DFT results

Q: What does DFT (r2SCAN) give for MoRh₂Si (space group #123)?
A: The volume is 14 Å³ per atom.

Q: What does DFT-LDA give for SnGe (space group P-6m2)?
A: The volume is 27 Å³ per atom.

Q: What does DFT (r2SCAN) give for Li₂C₂O₄ (space group #14)?
A: The volume is 10 Å³ per atom.

Task: estimate the DFT (PBEsol) result for Cd₂Ge₂PBi₂As (space group #1).
Answer: volume 28 Å³ per atom

Measurements on Cs2MnSe2 (Ibam) find a volume of 36.33 Å³/atom (diffraction).
Q: What does r2SCAN+rVV10 give for Cs₂MnSe₂ (space group #72)?
A: The volume is 36 Å³ per atom.

Q: What does DFT (r2SCAN) give for Co2AsP (space group P21/m)?
A: The volume is 12 Å³ per atom.

In experiments on CuO (C2/c), the volume is 10.13 Å³/atom (diffraction).
Task: estimate the r2SCAN+U+rVV10 result for monoclinic CuO (space group C2/c).
Answer: volume 10 Å³ per atom

Task: estimate the DFT (PBEsol) result for Cr₂InTaO₆ (space group #146).
Answer: volume 11 Å³ per atom

Task: estimate the r2SCAN+rVV10 result for Y₂BiSe (space group #166).
Answer: volume 27 Å³ per atom

Q: What does r2SCAN+rVV10 give for SrGeSe₂ (space group #26)?
A: The volume is 26 Å³ per atom.

Q: What does DFT (r2SCAN) give for Ni₄Ge₃Si (space group #6)?
A: The volume is 13 Å³ per atom.

Task: estimate the MACE-MPA-0 (machine-learned potential) result for La₆Al₂O (space group #225) (-0.75% uniaxial strain along [110]).
Answer: volume 28 Å³ per atom

Q: What does DFT (r2SCAN) give for Zn₇Be₈OsS₁₆ (space group #1)?
A: The volume is 17 Å³ per atom.

Q: What does DFT (r2SCAN) give for Ag2ZnSnS4 (space group I-42m) (at 3 GPa)?
A: The volume is 22 Å³ per atom.

Q: What does DFT (r2SCAN) give for SrGaSn₅ (space group #12)?
A: The volume is 31 Å³ per atom.

Task: estimate the r2SCAN+rVV10 result for GdYAs₂ (space group #166).
Answer: volume 25 Å³ per atom

Task: estimate the r2SCAN+rVV10 result for AuWSe₃ (space group #2).
Answer: volume 23 Å³ per atom

Q: What does r2SCAN+rVV10 give for V₄Mo₃W (space group #69)?
A: The volume is 14 Å³ per atom.

Q: What does r2SCAN+rVV10 give for C₂₀H₂₀F₆O₄PS₈ (space group #2)?
A: The volume is 11 Å³ per atom.

Q: What does DFT (r2SCAN) give for KNa₂As (space group #225)?
A: The volume is 25 Å³ per atom.

Q: What does PET-MAD-S 1.6 (machine-learned potential) give for ZrTiCo2Cu2In2 (space group P-4m2) (+0.8% biaxial strain in the (110) plane)?
A: The volume is 15 Å³ per atom.

Task: estimate the DFT (r2SCAN) result for CrNi₃Rh₁₂ (space group #123).
Answer: volume 13 Å³ per atom

Q: What does DFT (PBEsol) give for LaCrC₂ (space group #38) (at 4 GPa)?
A: The volume is 14 Å³ per atom.

Q: What does DFT (r2SCAN) give for Y2Co2Zn (space group Immm)?
A: The volume is 19 Å³ per atom.

Experiment gives PuNi2 (Fd-3m) a volume of 15.29 Å³/atom (diffraction).
Q: What does hybrid DFT (HSE06) give for C15 PuNi₂ (space group #227) (remark: doubtful)?
A: The volume is 15 Å³ per atom.

Q: What does r2SCAN+U+rVV10 give for Mn₃H₄As₂O₈ (space group #147)?
A: The volume is 12 Å³ per atom.

Task: estimate the DFT (PBEsol) result for ZnPb₃Se₄ (space group #221).
Answer: volume 26 Å³ per atom

Task: estimate the PET-OMAD-S (machine-learned potential) result for Au₂In₂Sb (space group #164) (-4.5% uniaxial strain along [11-20]).
Answer: volume 23 Å³ per atom

Q: What does PET-MAD-S 1.6 (machine-learned potential) give for ZrRhSb (space group #216) (+1% biaxial strain in the (110) plane)?
A: The volume is 21 Å³ per atom.

Task: estimate the hybrid DFT (HSE06) result for Mg2Ni10As3P (space group C2) (+3% biaxial strain in the (010) plane).
Answer: volume 13 Å³ per atom

Task: estimate the r2SCAN+rVV10 result for Y₅SbTe₄ (space group #87).
Answer: volume 29 Å³ per atom

Measurements on unstrained Bi (R-3m) find a volume of 34.99 Å³/atom (4 K, diffraction).
Task: estimate the DFT (PBEsol) result for rhombohedral Bi (space group R-3m) (+2% biaxial strain in the (10-10) plane).
Answer: volume 35 Å³ per atom